r2SCAN+U run on Y3CrO6 (R-3) (remark: without LO-TO splitting) finished: highest Γ-point phonon frequency = 634 1/cm
r2SCAN meta-GGA run on Al₂Au₈Ge (C2/m, no. 12) finished: bulk modulus = 118 GPa
HSE06 hybrid DFT run on K₃S₆Sc₂U (C2/m, no. 12) finished: computed min. direct gap = 1.03 eV
r2SCAN+rVV10 run on Ba₂ZnAs₂(010) [Ibam]/PbTe(110) [Fm-3m] finished: interfacial work of separation = 0.62 J/m^2, minimum interfacial distance = 2.77 Å
r2SCAN meta-GGA run on BiRhSb (P2₁/c, no. 14) finished: solar absorptivity of the opaque material = 45 %, visible light transmittance of a 10 nm film = 14 %, spectral extent of optical hyperbolicity = 0.00 eV, absorptive part ε_2 of the interband dielectric function averaged from 800 to 2500 nm = 27
r2SCAN meta-GGA run on B₄Ru₄Y (I4₁/acd, no. 142), (101) face, Ru termination above B finished: E_vac − E_F = 4.3 eV
GGA-PBEsol run on Cu₂La₂O₅ (Pbam, no. 55) finished: lattice constant a = 5.381 Å, lattice parameter b = 10.41 Å, c = 3.871 Å; vs measured: a = 5.546, b = 10.472, c = 3.88 Å (296 K, diffraction, on the paper's own axes)
r2SCAN meta-GGA run on Nb₂TaTi₆ (Ibam, no. 72) finished: optical dielectric constant (real part, 633 nm) = 0.70, absorptive part ε_2 of the complex permittivity for 633 nm light = 33
r2SCAN meta-GGA run on Al₃Ca₈ (P-1, no. 2), (001) face, 3 Ca termination above Al and, on the other side, 2 Ca termination above Ca finished: averaged surface energy E_surf = 0.61 J/m^2, directionally averaged mean tensile surface stress f = 0.8 N/m
r2SCAN meta-GGA run on AsLaNiPdSn (P4/nmm, no. 129) finished: interband imaginary permittivity ε″ at 3 eV = 8.8, interband imaginary permittivity ε″ at 5 eV = 7.2
SevenNet-0 (machine-learned potential) run on Al₄CuGaO₈ (R3m, no. 160) finished: heat of formation = -2.5 eV atom⁻¹
r2SCAN meta-GGA run on ThCr2Ge2 (I4/mmm) finished: DOS at E_F with SOC = 0.32 per eV per atom
r2SCAN+rVV10 run on C12H12CdCl2N4 (P-1) finished: E_hull = 172 meV atom⁻¹, cohesive energy of the solid = 4.82 eV atom⁻¹, density = 2.03 g/cm3
r2SCAN + spin-orbit coupling run on isokite (CaFMgO₄P), valence-band holes (remark: The holes are so heavy that they may hop rather than move in bands, which the calculation assumes) finished: Seebeck coefficient (1e+18 cm⁻³ doping, 300 K) = 813 μV K⁻¹, Seebeck coefficient (1e+19 cm⁻³ doping, 300 K) = 615 μV K⁻¹, Seebeck coefficient (1e+20 cm⁻³ doping, 300 K) = 417 μV K⁻¹, Seebeck coefficient (1e+21 cm⁻³ doping, 300 K) = 221 μV K⁻¹
r2SCAN meta-GGA run on Ba2Cu3O5 (Cmmm) finished: density of electronic states g(E) within roughly 0.2 eV on either side of the Fermi level = 0.326 states/eV per atom
GGA-PBEsol run on CoTi (Pnma, no. 62), point defect V(Ti)×, 32-atom simulation cell, Co-rich chemical potentials finished: formation enthalpy = 2.3 eV
r2SCAN meta-GGA run on BaCuPt₂ (R3m, no. 160) finished: ħω_p = 4.21 eV, root mean square (RMS) electron velocity on the Fermi surface = 4.53 ×10⁵ m/s, interconnect figure of merit ρλ = 15.0 ×10⁻¹⁶ Ω m², smallest intraband plasma frequency = 2.50 eV, largest principal plasma frequency = 4.85 eV, ρλ along the most favorable axis = 10.9 ×10⁻¹⁶ Ω m²
GGA-PBEsol run on Mn₄PbSe₂Te₃ (I-4m2, no. 119) finished: atomic volume = 30 Å³/atom
r2SCAN meta-GGA run on AuGaSc (P-6m2, no. 187) finished: shear modulus of elasticity = 53.1 GPa, modulus of elasticity = 137 GPa, Poisson's ratio ν = 0.29, density = 9.42 g/cm3, modulus of hydrostatic compression = 107 GPa, universal anisotropy index A^U = 0.23
r2SCAN + spin-orbit coupling run on Se₄SiSn (P-42c, no. 112) (remark: The undoped crystal's own electrons and holes change the coefficient by 10 μV/K or more up to 10¹⁸ per cm³ at 600 K and up to 10¹⁹ at 900 K, and the second set's often at heavier doping and lower temperature too. Those values, of which some even have their sign reversed, hang on the gap, and on giving electrons and holes the same relaxation time. r2SCAN usually makes a gap too narrow. HSE06 gives these bands a gap of 1.22 eV) finished: Seebeck coefficient at zero doping and 600 K with 1/τ(E) ∝ DOS(E) = -536 μV K⁻¹, Seebeck coefficient at zero doping and 900 K with 1/τ(E) ∝ DOS(E) = -341 μV K⁻¹
r2SCAN meta-GGA run on CrCuIn₂Rh₄ (P4/mmm, no. 123) finished: indium 5s occupation number per atom = 1.1, indium 5s band centre (filled states only, Fermi level at zero) = -6.36 eV, indium 5p occupation number per atom = 2.1, indium 5p band centre (filled states only, Fermi level at zero) = -3.56 eV
HSE06 hybrid DFT run on cubic diamond (carbon), point defect Liᵢ (remark: further charges may be stable) finished: full width at half maximum of the emission band at room temperature for hole capture at charge 0 = 0.81 eV
r2SCAN+U+rVV10 run on Cl₈Cs₃W (Cmc2₁, no. 36) finished: magnetic moment at the W site = 0.67 μB
HSE06 hybrid DFT run on B₆BaLi₃NaO₁₂ (R-3, no. 148), (01-12) face, O termination above B, from the bulk band edges finished: surface electron affinity χ = -0.4 eV
r2SCAN meta-GGA run on NbScZr₃ (P-1, no. 2) finished: Nb NQCC (absolute value) = 41.6 MHz, position of the highest-frequency peak in the niobium NQR spectrum = 6.93 MHz
r2SCAN+rVV10 run on TaN(100) [Fm-3m]/Ga₂S₃(010) [Cc] finished: minimum interfacial distance = 2.53 Å, interfacial dipole shift = -2.08 eV
r2SCAN meta-GGA run on hexagonal delafossite copper scandium oxide, (21-30) face, CuO₂ termination above 2 Sc finished: vertical relaxation of surface copper (negative towards the centre of the slab) = -0.11 Å, vertical relaxation of surface oxygen (negative towards the centre of the slab) = -0.04 Å
r2SCAN+D3 run on AsSe₄Te (C2/m, no. 12) finished: exfoliation energy = 23.2 meV Å⁻², non-dispersion part of the exfoliation energy = 6.36 meV Å⁻²
r2SCAN meta-GGA run on GaNi₂Pt (P4/mmm, no. 123) finished: optical dielectric constant (real part, 633 nm) = -10, absorptive part ε_2 of the complex permittivity for 633 nm light = 32
r2SCAN+rVV10 run on P63/mmc Ti2AlC(0001) on P4/nmm BaHCl(001) (remark: this method failed a lab check: work of separation) finished: interfacial work of separation = 1.02 J/m^2
PET-OMAD-S+D3(BJ) (machine-learned potential) run on BeMg₂Te₅Zn₂ (R3m, no. 160), +2.4% uniaxial deformation along [1-100], cell otherwise fixed finished: ΔE vs. the undeformed cell = 3.738 meV atom⁻¹, σ_uniaxial (tensile > 0) = 1.746 GPa
r2SCAN+rVV10 run on PdXe₃₅ (P-6m2, no. 187), (0001) face (remark: perhaps lowered by a distortion) finished: surface energy γ = 0.0 J/m^2